First-principles data

MS-PBEl gives Mg2Au3Ag4 (C2/m) (at 20 GPa) an electronic density of states near the Fermi level (within about 0.2 eV) of 0.216 states/eV per atom.
vdW-DF-C09 gives trigonal SnHf$_2$S$_4$Te$_2$ (P3m1) an electronic density of states near the Fermi level (within about 0.2 eV) of 0.229 states/eV per atom.
PBEsol predicts that tetragonal PdZn$_6$Co (P4/mmm) (under an applied pressure of 10 GPa) has an electronic density of states near the Fermi level (within about 0.2 eV) of 0.473 states/eV per atom.
LDA gives BaRh2GaAs (I4mm) (+1% biaxial strain in the (100) plane) an electronic density of states near the Fermi level (within about 0.2 eV) of 0.307 states/eV per atom, a strain energy of 1.357 meV/atom and a direction-averaged in-plane stress σ$_{ip}$ (positive for tension) of 1.220 GPa.
PBEsol gives the cubic Cu$_2$LiSi (110) surface (Fm$\bar{3}$m) (d$_{slab}$ = 8.0 Å) an electronic density of states near the Fermi level (within about 0.2 eV) of 0.309 states/eV per atom.
LDA predicts that tetragonal MnSb$_2$ (I4/mcm) has an electronic density of states near the Fermi level (within about 0.2 eV) of 0.568 states/eV per atom and a highest spin magnetic moment among all atomic sites of 3.242 Bohr magnetons. In experiments on MnSb2 (Pnnm), the ordered moment is 2.7 μB (for Mn, 4 K, powder neutron diffraction).
LDA gives tetragonal Ni$_2$Co (I4/mmm) (under biaxial strain of -1% in the (001) plane) an electronic density of states near the Fermi level (within about 0.2 eV) of 0.991 states/eV per atom, an average band velocity magnitude at E$_F$ of 3.429 10⁵ m/s, a spin polarisation of the electronic states near the Fermi level of -69.27 % and a highest spin magnetic moment among all atomic sites of 1.770 Bohr magnetons.
r²SCAN+rVV10 gives HfV4Mo (Cmmm) an electronic density of states near the Fermi level (within about 0.2 eV) of 1.142 states/eV per atom.
HSE06 gives B11 AuTi (P4/nmm) (-1.6% [001] uniaxial strain) an electronic density of states near the Fermi level (within about 0.2 eV) of 0.394 states/eV per atom and an average band velocity magnitude at E$_F$ of 5.745 10⁵ m/s.
PBEsol predicts that the orthorhombic SnPd$_2$Ca (001) surface (Pmmn) (d$_{slab}$ = 10.6 Å) has an electronic density of states near the Fermi level (within about 0.2 eV) of 0.393 states/eV per atom.
SOGGA predicts that cubic In$_3$CuBa (Pm$\bar{3}$m) has an electronic density of states near the Fermi level (within about 0.2 eV) of 0.664 states/eV per atom, a VRH shear modulus G of 10.62 GPa, an isotropic Young's modulus in the Voigt–Reuss–Hill (VRH) scheme of 29.59 GPa, a stiffness matrix element C11 of 82.79 GPa, a stiffness matrix element C12 of 27.90 GPa and a stiffness matrix element C44 of 4.91 GPa.
r2SCAN predicts that tetragonal NiRuSrSi$_2$ (I$\bar{4}$m2) has an electronic density of states near the Fermi level (within about 0.2 eV) of 0.340 states/eV per atom, a direction-averaged Drude plasma frequency of 3.948 eV, an ω$_p$ (basal plane) of 3.653 eV, a bare c-axis plasma frequency ω$_p$,c of 4.479 eV, a bulk resistivity × MFP, directional mean of 18.78 10⁻¹⁶ Ω m² and a basal-plane ρλ of 20.09 10⁻¹⁶ Ω m².